Simulation summary

Ba2YbTaO6 (Fm-3m) by PBE => average volume per atom 15.2 A^3/atom [experiment: volume = 14.77 Å³/atom (diffraction)]
GaBAs2 (P-4m2), +2% biaxial strain in the (001) plane by MS2 => average volume per atom 18.2 A^3/atom
Cs3Pd(CN)3 (P-62m, #189) by r2SCAN => average volume per atom 27.8 A^3/atom
TiF2 (Amm2, #38) by r2SCAN+U => average volume per atom 11.6 A^3/atom [experiment: TiF2 (Fm-3m): volume = 11.42 Å³/atom (diffraction)]